First-principles data

We ran DFT (PBEsol) on matlockite-type BrFPb and found that its lowest optical phonon frequency at Γ (imaginary shown as negative) is 41.92 cm⁻¹, its direction-averaged CLTE at 300 K is 30.14 10⁻⁶/K, its heat-capacity-weighted average of the mode Grüneisen parameters at 300 K is 2.175, its heat capacity at constant pressure (300 K) is 76.47 J/(mol K) and its entropy at 298.15 K is 130.26 J/(mol K).
When YScP2O8 [I-4m2] is calculated with DFT (PBEsol), the relative permittivity ε$_{r}$ (electronic contribution, averaged over directions) is 3.605, the direction-averaged CLTE at 300 K is 5.307 10⁻⁶/K, the linear thermal expansion coefficient perpendicular to the c axis at 300 K is 4.958 10⁻⁶/K, the linear thermal expansion coefficient parallel to the c axis at 300 K is 6.005 10⁻⁶/K, the heat-capacity-weighted average of the mode Grüneisen parameters at 300 K is 0.957 and the heat capacity at constant pressure (300 K) is 200.0 J/(mol K).
When CuZn$_{3}$ [Pnma, #62] is calculated with a learned potential, quasi-harmonic to first order, at constant pressure, on a structure that the potential relaxed and DFT didn't, the heat capacity at constant pressure at 300 K by a learned potential is 100.0 J/(mol K).
We ran PBEsol, harmonic, at constant volume on YNiC [P42/mmc] and found that its isochoric heat capacity at T = 298 K from harmonic lattice dynamics (DFT-PBEsol) is 59.7 J/(mol K).
When NaNbS2 [P63/mmc] is calculated with PET-OMAD-S (machine-learned potential), the lowest optical phonon frequency at Γ (imaginary shown as negative) is 51.45 cm⁻¹, the direction-averaged CLTE at 300 K is 12.07 10⁻⁶/K, the linear thermal expansion coefficient perpendicular to the c axis at 300 K is 5.824 10⁻⁶/K, the linear thermal expansion coefficient parallel to the c axis at 300 K is 24.58 10⁻⁶/K, the heat-capacity-weighted average of the mode Grüneisen parameters at 300 K is 1.321 and the heat capacity at constant pressure (300 K) is 89.76 J/(mol K).
When fcc Pb is calculated with DFT (PBEsol), the direction-averaged CLTE at 300 K is 22.62 10⁻⁶/K, the heat-capacity-weighted average of the mode Grüneisen parameters at 300 K is 2.333, the heat capacity at constant pressure (300 K) is 26.35 J/(mol K) and the entropy at 298.15 K is 62.31 J/(mol K). As measured, it has a linear thermal expansion coefficient of 29.1 10⁻⁶/K (fcc, 293 to 373 K), a Grüneisen parameter of 2.6, a heat capacity of 26.5 J/(mol K) (293 K, approximate) and a standard entropy of 15.5 cal/(mol K) (298 K, heat capacity integration).
We ran PET-OMat, quasi-harmonic to first order, at constant pressure (on a structure that the potential relaxed and DFT didn't) on MgNNi$_{3}$ [Pm$\bar{3}$m, #221] and found that its heat capacity at constant pressure at 300 K by a learned potential is 108.5 J/(mol K).
When MgCdTe2 [P-4m2] is calculated with DFT (PBEsol), the lowest optical phonon frequency at Γ (imaginary shown as negative) is 42.58 cm⁻¹, the heat-capacity-weighted average of the mode Grüneisen parameters at 300 K is 0.460, the heat capacity at constant pressure (300 K) is 95.84 J/(mol K) and the entropy at 298.15 K is 173.12 J/(mol K).
When B1 ScSe is calculated with DFT (PBEsol), the direction-averaged CLTE at 300 K is 14.64 10⁻⁶/K, the heat-capacity-weighted average of the mode Grüneisen parameters at 300 K is 1.990, the heat capacity at constant pressure (300 K) is 49.22 J/(mol K) and the entropy at 298.15 K is 69.10 J/(mol K).
We ran a learned potential, harmonic, at constant volume, on a structure that the potential relaxed and DFT didn't on tetragonal NaGaTe₂ [I4/mcm] (element: Na) and found that its lattice specific heat C$_{v}$ at 298 K (harmonic phonons, ML potential) is 96.8 J/(mol K).
When Ga2PSb [P3m1] is calculated with DFT (PBEsol), the entropy at 298.15 K is 132.12 J/(mol K).
We ran a learned potential, harmonic, on a structure that the potential relaxed and DFT didn't on Mo$_{3}$SiTe$_{3}$ [P6$_{3}$/m, #176] (element: Te) and found that its first phononic band gap edge ratio from a machine-learned interatomic potential (upper/lower, 1 when there is no gap) is 1.04, its vibrational zero-point energy calculated with a machine learning force field is 34.0 meV atom⁻¹, its S$_{vib}$ (298 K, MLIP) is 223.3 J/(mol K), its Te-projected average phonon frequency ⟨ω⟩ (ML potential) is 137 cm⁻¹ and its MLIP-predicted per-axis RMS thermal displacement of Te atoms at 298 K is 0.073 Å.
When ordered Na$_{0.25}$Li$_{0.75}$H [Pm$\bar{3}$m, #221] is calculated with PET-OMAD-S (machine-learned potential) (remark: doubtful), the direction-averaged CLTE at 300 K is -6.583 10⁻⁶/K, the heat-capacity-weighted average of the mode Grüneisen parameters at 300 K is -0.242, the heat capacity at constant pressure (300 K) is 33.56 J/(mol K) and the entropy at 298.15 K is 30.68 J/(mol K).
We ran DFT (PBEsol) on rock-salt CsF [Fm$\bar{3}$m, #225] and found that its direction-averaged CLTE at 300 K is 34.74 10⁻⁶/K, its heat-capacity-weighted average of the mode Grüneisen parameters at 300 K is 1.777, its heat capacity at constant pressure (300 K) is 51.32 J/(mol K) and its entropy at 298.15 K is 92.40 J/(mol K). In experiments on it, the linear thermal expansion coefficient is 31.7 10⁻⁶/K (B1, 303 to 348 K), the Grüneisen parameter is 1.49 (NaCl structure, 298 K, thermal expansion data), the heat capacity is 52 J/(mol K) (298 K) and the standard entropy is 92.8 J/(mol K) (298 K).
We ran PBEsol, quasi-harmonic to first order, at constant pressure on Li2TmTl5 [P4/mmm] and found that its isobaric heat capacity C$_{p}$ at 300 K (PBEsol) is 204.8 J/(mol K).
We ran PBEsol, quasi-harmonic to first order, at constant pressure on B2 AlSc and found that its isobaric heat capacity C$_{p}$ at 300 K (PBEsol) is 46.6 J/(mol K).
When Au$_{3}$In$_{4}$La [P4/mmm, #123] (element: La) is calculated with a learned potential, harmonic, on a structure that the potential relaxed and DFT didn't, the first phononic band gap edge ratio from a machine-learned interatomic potential (upper/lower, 1 when there is no gap) is 1, the vibrational zero-point energy calculated with a machine learning force field is 18.9 meV atom⁻¹, the S$_{vib}$ (298 K, MLIP) is 367.2 J/(mol K), the La-projected average phonon frequency ⟨ω⟩ (ML potential) is 74 cm⁻¹ and the MLIP-predicted per-axis RMS thermal displacement of La atoms at 298 K is 0.108 Å.
We ran PET-OMAD-S (machine-learned potential) on ZrTi2C3 [Immm] and found that its lowest optical phonon frequency at Γ (imaginary shown as negative) is 236.4 cm⁻¹, its direction-averaged CLTE at 300 K is 4.996 10⁻⁶/K, its heat-capacity-weighted average of the mode Grüneisen parameters at 300 K is 1.310, its heat capacity at constant pressure (300 K) is 109.38 J/(mol K) and its entropy at 298.15 K is 90.60 J/(mol K).
We ran a learned potential, harmonic, on a structure that the potential relaxed and DFT didn't on CCsF$_{2}$N$_{2}$Y [Pnma, #62] and found that its first phononic band gap edge ratio from a machine-learned interatomic potential (upper/lower, 1 when there is no gap) is 1.03, its vibrational zero-point energy calculated with a machine learning force field is 70.0 meV atom⁻¹ and its S$_{vib}$ (298 K, MLIP) is 211.4 J/(mol K).
When HfPtSi [F$\bar{4}$3m, #216] is calculated with DFT (PBEsol), the lowest optical phonon frequency at Γ (imaginary shown as negative) is 183.9 cm⁻¹, the relative permittivity ε$_{r}$ (electronic contribution, averaged over directions) is 15.31, the direction-averaged CLTE at 300 K is 6.158 10⁻⁶/K, the heat-capacity-weighted average of the mode Grüneisen parameters at 300 K is 1.554, the heat capacity at constant pressure (300 K) is 69.87 J/(mol K) and the entropy at 298.15 K is 94.59 J/(mol K).
When CoNiSb$_{2}$ [P$\bar{3}$m1, #164] (element: Sb) is calculated with r2SCAN, harmonic, at constant volume, the harmonic vibrational heat capacity at 298 K calculated with r2SCAN is 94.4 J/(mol K).
We ran DFT (PBEsol) on Al$_{3}$CoCu [P3m1, #156] and found that its entropy at 298.15 K is 122.05 J/(mol K).
We ran DFT (PBEsol) on matlockite-type BaClF and found that its lowest optical phonon frequency at Γ (imaginary shown as negative) is 80.20 cm⁻¹, its direction-averaged CLTE at 300 K is 21.93 10⁻⁶/K, its linear thermal expansion coefficient perpendicular to the c axis at 300 K is 26.00 10⁻⁶/K, its linear thermal expansion coefficient parallel to the c axis at 300 K is 13.78 10⁻⁶/K, its heat-capacity-weighted average of the mode Grüneisen parameters at 300 K is 1.817 and its heat capacity at constant pressure (300 K) is 73.47 J/(mol K).
We ran DFT (PBEsol) on antiperovskite CNi$_{3}$Zn and found that its lowest optical phonon frequency at Γ (imaginary shown as negative) is 148.4 cm⁻¹, its direction-averaged CLTE at 300 K is 9.218 10⁻⁶/K, its heat-capacity-weighted average of the mode Grüneisen parameters at 300 K is 1.754, its heat capacity at constant pressure (300 K) is 109.10 J/(mol K) and its entropy at 298.15 K is 151.10 J/(mol K).
We ran DFT (PBEsol) on Al$_{2}$As$_{3}$Ga [I$\bar{4}$m2, #119] and found that its lowest optical phonon frequency at Γ (imaginary shown as negative) is 78.07 cm⁻¹, its direction-averaged CLTE at 300 K is 4.642 10⁻⁶/K, its heat-capacity-weighted average of the mode Grüneisen parameters at 300 K is 0.605, its heat capacity at constant pressure (300 K) is 135.18 J/(mol K) and its entropy at 298.15 K is 177.12 J/(mol K).
We ran PET-OMAD-S (machine-learned potential) on ordered Cd$_{0.5}$Zn$_{0.5}$O [P$\bar{4}$m2, #115] and found that its lowest optical phonon frequency at Γ (imaginary shown as negative) is 93.85 cm⁻¹, its direction-averaged CLTE at 300 K is 3.060 10⁻⁶/K, its heat-capacity-weighted average of the mode Grüneisen parameters at 300 K is 0.444, its heat capacity at constant pressure (300 K) is 41.74 J/(mol K) and its entropy at 298.15 K is 52.60 J/(mol K).
We ran a learned potential, quasi-harmonic to first order, at constant pressure, on a structure that the potential relaxed and DFT didn't on AlO$_{4}$Ta [C2/m, #12] and found that its heat capacity at constant pressure at 300 K by a learned potential is 104.4 J/(mol K). As measured, it has a heat capacity of 97.08 J/(mol K) (polycrystal, 273 K, DSC).
When antifluorite GeMg$_{2}$ [Fm$\bar{3}$m, #225] (4.5 GPa) is calculated with DFT (PBEsol), the lowest optical phonon frequency at Γ (imaginary shown as negative) is 244.7 cm⁻¹, the direction-averaged CLTE at 300 K is 11.34 10⁻⁶/K, the heat-capacity-weighted average of the mode Grüneisen parameters at 300 K is 1.268, the heat capacity at constant pressure (300 K) is 69.09 J/(mol K) and the entropy at 298.15 K is 82.56 J/(mol K). When GeMg2 (Fm-3m) at ambient pressure is measured, the linear thermal expansion coefficient is 15 10⁻⁶/K (300 K, quoted from Chung et al.), the Grüneisen parameter is 1.46 (polycrystal, 295 K, macroscopic value from thermal expansion and calorimetry), the heat capacity is 16.62 cal/(mol K) (298 K) and the standard entropy is 20.67 cal/(mol K) (298 K).
When AuCu3-type ScIn3 [Pm-3m] is calculated with DFT (PBEsol), the lowest optical phonon frequency at Γ (imaginary shown as negative) is 90.00 cm⁻¹, the direction-averaged CLTE at 300 K is 18.81 10⁻⁶/K, the heat-capacity-weighted average of the mode Grüneisen parameters at 300 K is 2.009, the heat capacity at constant pressure (300 K) is 101.60 J/(mol K) and the entropy at 298.15 K is 169.68 J/(mol K).
We ran a learned potential, harmonic, at constant volume, on a structure that the potential relaxed and DFT didn't on Ti3N2H [R3m] and found that its lattice specific heat C$_{v}$ at 298 K (harmonic phonons, ML potential) is 93.6 J/(mol K).
When YPd2Si2 [I4/mmm] is calculated with DFT (PBEsol), the lowest optical phonon frequency at Γ (imaginary shown as negative) is 109.8 cm⁻¹, the direction-averaged CLTE at 300 K is 10.55 10⁻⁶/K, the heat-capacity-weighted average of the mode Grüneisen parameters at 300 K is 1.960, the heat capacity at constant pressure (300 K) is 117.40 J/(mol K) and the entropy at 298.15 K is 152.95 J/(mol K).
We ran PBEsol, harmonic on B$_{4}$RhY [Cmmm, #65] and found that its ω$_{upper}$/ω$_{lower}$ for the first phonon band gap (PBEsol, 1 if none) is 1.2, its PBEsol zero-point energy is 84.5 meV atom⁻¹ and its S$_{vib}$ (298 K, PBEsol) is 86.4 J/(mol K).